First-principles data

When tetragonal zinc tin arsenide [P-4m2] (in the unit cell of ZnSnP2) is calculated with DFT (r2SCAN), the softest optical mode frequency at q = 0 (negative if unstable) is 45.68 cm⁻¹.

When La on Ga's site in wurtzite GaN [P63mc] is calculated with r2SCAN with HSE06 band edges, the FWHM at 300 K of the luminescence from electron capture by a centre of charge +1 is 0.42 eV.

When tetragonal Li1 N2 P1 [I-42d] is calculated with DFT (r2SCAN), the average volume per atom is 9 A^3/atom. As measured, it has a volume of 9.31 Å³/atom (diffraction).

When p-type conduction in monoclinic Ag2 Ba1 Ge1 S2 Se2 [C2] is calculated with HSE06+SOC, the S (900 K, doping 1e+18 cm⁻³) is 529 μV/K, the S (900 K, doping 1e+19 cm⁻³) is 333 μV/K and the S (900 K, doping 1e+20 cm⁻³) is 154 μV/K.

When orthorhombic intermetallic GdPt [Pnma] is calculated with r2SCANh, the E_form is -1.3 eV per atom. Experiment gives it a formation enthalpy of -218.6 kJ/mol (powder, direct synthesis calorimetry).

When spinel Ni2CoO4 [Fd-3m] is calculated with r2SCAN+U, the magnetic moment at the Ni site is -1.33 μ_B, the magnetic moment at the Co site is 2.71 μ_B and the magnetic moment at the O site is 0.19 μ_B.

When tetragonal cesium indium telluride (CsInTe2) [I-4m2] is calculated with DFT (PBEsol), the softest optical mode frequency at q = 0 (negative if unstable) is 47.07 cm⁻¹.

When rhombohedral ordered Sn0.5Ge2.5C [R3m] (biaxial ε∥ = +0.75%, (0001) plane) is calculated with DFT (PBEsol) (remark: without LO-TO splitting), the highest Γ-point phonon frequency is 875 cm⁻¹.

When orthorhombic francium rubidium arsenide (FrRbAs3) [Fmmm] is calculated with hybrid DFT (HSE06), the calculated bandgap energy is 0.8 eV.

We ran DFT (r2SCAN) on cubic B14 Cl2 Li10 O25 [F23] and found that its maximum phonon wavenumber is 1425 cm⁻¹, its highest LO phonon frequency at Γ is 1425 cm⁻¹, its first moment of the normalized phonon density of states is 607 cm⁻¹, its Debye temperature from the first moment of the phonon density of states is 1164 K, its max. phononic bandgap width is 47 cm⁻¹ and its zero-point energy correction is 112.8 meV atom⁻¹.

We ran r2SCAN+rVV10 on amorphous Zn54Ga23In23 oxide (remark: a learned potential made the glass; this method failed its lab check; its conductivities tend to be low) and found that its Allen-Feldman thermal conductivity at 600 K is 0.836 W m⁻¹ K⁻¹.

When a (10-11) slab of trigonal sodium thorium arsenide (Na2ThAs2) [P-3m1] (17.2 Å thin film) is calculated with r2SCAN+SOC (remark: doubtful: it includes the strain energy of another functional's geometry), the surface energy is 1.4 J/m².